compound & space group & theory & cell volume per atom [Å3/atom] & experiment \\
\hline
hexagonal CoBaO3 & - & r2SCAN+U & 13.2 & CoBaO3 (P-6m2): volume 13.11 Å³/atom (diffraction) \\
AgNaGeS3 & Cc & DFT-r2SCAN & 23.8 & - \\
potassium copper aluminum telluride KCuAl2Te4 & C2/c & DFT-r2SCAN & 34.4 & - \\
Ca2Ni3Ge2 & Pmma & DFT-r2SCAN & 17.8 & - \\
Pt7Cu & Fm-3m & DFT-PBEsol & 14.6 & volume 14.77 Å³/atom (diffraction) \\
iron palladium platinum phosphide FePdPt4P & P4/mmm & DFT-r2SCAN & 14.9 & - \\
L10-ordered AuFe & - & DFT-r2SCAN & 15.1 & - \\
praseodymium nickel germanide Pr2Ni3Ge5 & Ibam & DFT-r2SCAN & 17.3 & - \\